Simulation summary

## ZnCdSe2 (space group No. 122), neutral zinc on the cadmium site, 32-atom cell, from the pure elements
TM results
remark: doubtful: it includes the strain energy of another functional's geometry
formation energy E_f: 0.0 eV

## CrSnTe3 (space group P21/m)
r²SCAN+rVV10 results
absolute value of the spin moment μS at the Cr site (SOC included): 3.19 μ_B
absolute value of the spin moment μS at the Te site (SOC included): 0.12 μ_B
net μ_spin (SOC): 2.93 μB per formula unit

## AcHgO6I (space group P312)
HSE06 results
computed energy gap: 3.1 eV

## Y2MgCo5B2 (space group P4/mbm)
r2SCAN results
first-neighbor distance r(Co–B): 2.08 Å
first-neighbor distance r(Y–B): 2.67 Å
first-neighbor distance r(Mg–Co): 2.73 Å

## Ba2BiTaO6 (space group C2/m)
r2SCAN results
computed lowest direct bandgap: 2.90 eV
computed band gap in the presence of spin-orbit coupling: 2.25 eV
experiment: Ba2BiTaO6 (R-3): band gap = 3.2 eV (film, 40 nm, optical absorption)

## PtIr3Sc4 (space group No. 123)
r2SCAN results
number of electrons in occupied 3d states per Sc atom: 1.8
occupied Sc 3d band center relative to the Fermi level: -3.08 eV
number of electrons in occupied 5d states per Ir atom: 8.1
occupied Ir 5d band center relative to the Fermi level: -3.10 eV
number of electrons in occupied 5d states per Pt atom: 9.0
occupied Pt 5d band center relative to the Fermi level: -3.88 eV

## TiW (100) [bcc (100)] on a Ca3SnO (100) substrate
r²SCAN+rVV10 results
d_min (film–substrate): 1.87 Å
potential step due to the interface dipole: 2.07 eV

## AuPdLa4 (space group No. 124)
r2SCAN results
absolute value of eQV_zz/h at the palladium nucleus: 48.7 MHz
maximum palladium nuclear quadrupole resonance (NQR) frequency: 14.6 MHz

## NbRuO5 (space group No. 2)
r2SCAN results
volumetric mass density: 5.66 g/cm3
decomposition energy (negative if stable): 46 meV/atom
cohesive energy of the solid: 5.76 eV atom⁻¹

## Ag13Al5 (space group Pm)
r2SCAN results
intraband plasma frequency: 5.78 eV
square root of the mean-square Fermi velocity: 9.85 ×10⁵ m/s
ρ0λ product: 15.2 ×10⁻¹⁶ Ω m²
plasma frequency along the direction where it is lowest: 5.26 eV
maximum plasma frequency: 6.09 eV
product of resistivity and electron mean free path along the most favourable axis: 14.4 ×10⁻¹⁶ Ω m²

## m-ZrO2, defect pair of a chlorine-on-oxygen substitution and a gallium-on-zirconium substitution
r2SCAN results
(0/2-) charge transition level above the VBM: 4.20 eV

## InAgGeO4 (space group No. 82)
LDA results
computed Eg (direct): 0.774 eV

## PtCuTeO6 (space group No. 15)
r2SCAN results
root-mean-square displacement of Cu along one axis at 298 K: 0.084 Å
root-mean-square displacement of Pt along one axis at 298 K: 0.059 Å
root-mean-square displacement of Te along one axis at 298 K: 0.060 Å
root-mean-square displacement of O along one axis at 298 K: 0.079 Å

## Al2NbSc (space group No. 123)
r2SCAN results
Im ε_inter at ħω = 3 eV: 14
Im ε_inter at ħω = 5 eV: 8.6

## AlCoFe2 (space group No. 71)
r2SCAN results
principal EFG component Vzz at the Al site: 0.92 ×10²¹ V/m²
EFG asymmetry parameter η at the Al site: 0.62
absolute value of eQV_zz/h at the aluminum nucleus: 3.27 MHz
maximum aluminum nuclear quadrupole resonance (NQR) frequency: 0.920 MHz

## Ce2RhN3 (space group Immm)
r2SCAN results
number of electrons in occupied 2p states per N atom: 3.9
occupied N 2p band center relative to the Fermi level: -3.53 eV

## AuN5O14 (space group No. 14)
r²SCAN + spin-orbit coupling results
energy separation of the spin-split valence bands: 0.00 meV
k-linear spin-splitting coefficient of the valence band: 0.00 eV Å
spin splitting of the conduction band: 0.00 meV
CB spin-splitting coefficient α: 0.00 eV Å

## La2Rh3PdSn2 (space group P3m1)
r2SCAN results
number of electrons in occupied 5d states per La atom: 2.0
occupied La 5d band center relative to the Fermi level: -2.45 eV
number of electrons in occupied 4f states per La atom: 0.2
occupied La 4f band center relative to the Fermi level: -1.88 eV
number of electrons in occupied 4d states per Rh atom: 8.4
occupied Rh 4d band center relative to the Fermi level: -2.17 eV

## beta-Si3N4 (space group No. 176), interstitial oxygen
r²SCAN with HSE06 band edges results
ZPL position for electron capture by a center of charge -1: 3.18 eV
relaxation energy E_rel (electron capture, initial charge -1): 1.62 eV
average phonon energy for electron capture in charge state -1: 91 meV
lower bound on the electron–phonon coupling strength (Huang–Rhys S) for electron capture at defect charge -1: 17.7
classical ΔEb for nonradiative electron capture at charge -1: 0.38 eV
free-to-bound emission peak (radiative electron capture, initial q = -1): 1.56 eV

## VCs3Br6 (space group No. 167)
HSE06 results
magnitude of the largest V magnetic moment within atomic spheres: 1.85 μ_B

## Ru3Sc3Ge2P (space group No. 189)
HSE06 results
computed energy gap: 0.0 eV

## Tc2NbTa (space group No. 225), (311) slab
r2SCAN results
E_surf: 3.4 J m⁻²

## Cd2Mg2S3Se (space group Pmm2), at 3 GPa
r2SCAN results
minimum optical phonon frequency ω_min at the Γ point (imaginary modes negative): 42.88 1/cm
mean electronic dielectric constant ε∞: 4.700
orientationally averaged refractive index in the long-wavelength limit: 2.168

## TiHf2O6 (space group No. 136), at 300 K
r2SCAN results
median mean free path Λ of thermal energy carriers: 19 nm
median group speed of heat-conducting phonon modes: 3.3 km/s
τ_median of heat-conducting phonons: 7.4 ps